{"compound": "Sr2AuO2I", "space_group": "R-3m, no. 166", "method": "HSEsol", "theoretical VBM–CBM gap [eV]": 3.45}
{"compound": "MnVTe4", "space_group": "P2/m, no. 10", "method": "r2SCAN+rVV10", "theoretical VBM–CBM gap [eV]": 0.00}
{"compound": "ordered In0.25Ga0.75P0.25Sb0.75", "space_group": "Amm2, no. 38", "system": "-3% biaxial strain in the (100) plane", "method": "PBE0", "theoretical VBM–CBM gap [eV]": 1.17}
{"compound": "MgNiCo5O12", "space_group": "P1, no. 1", "method": "DFT-HSE06", "theoretical VBM–CBM gap [eV]": 2.41}
{"compound": "KNbWO6", "space_group": "Ima2, no. 46", "method": "DFT-HSE06", "theoretical VBM–CBM gap [eV]": 4.67}
{"compound": "alpha-Ga2O3", "system": "+2.25% shear strain between [0001] and [11-20]", "method": "DFT-HSE06", "theoretical VBM–CBM gap [eV]": 4.60, "measured": "unstrained Ga2O3 (α, corundum, R-3c): band gap 5.1 eV"}
{"compound": "BaYTl2", "space_group": "P4/mmm", "method": "DFT-r2SCAN", "theoretical VBM–CBM gap [eV]": 0.00}
{"compound": "CsCaNpBr6", "space_group": "P-31c, no. 163", "method": "r2SCAN+rVV10", "theoretical VBM–CBM gap [eV]": 1.92}
{"compound": "C14H4S12", "space_group": "P-1", "method": "GW (G₀W₀@r2SCAN)", "theoretical VBM–CBM gap [eV]": 2.72}
{"compound": "Rb4NaNp3O12", "space_group": "I4/mmm, no. 139", "method": "r2SCAN+U", "theoretical VBM–CBM gap [eV]": 1.55}
{"compound": "Ba3Y2O5Cl2", "space_group": "I4/mmm, no. 139", "method": "DFT-r2SCAN", "theoretical VBM–CBM gap [eV]": 4.20}
{"compound": "SrCrO4", "space_group": "P2_1/c, no. 14", "method": "AM05", "theoretical VBM–CBM gap [eV]": 2.84, "measured": "band gap 2.44 eV (powder, UV-visible diffuse reflectance)"}